Computed values

1. hexagonal Mn3Mo3Nb (space group No. 187): r²SCAN+rVV10 magnetization M 0.0 μB/atom
2. monoclinic BaS2 (barium disulfide) (space group No. 15): HSE06 hybrid DFT (remark: without LO-TO splitting) highest optical phonon frequency at Γ 491 cm-1 [measured: BaS2 (C2/c): highest zone-centre phonon 474 cm⁻¹ (nanostructure, Raman)]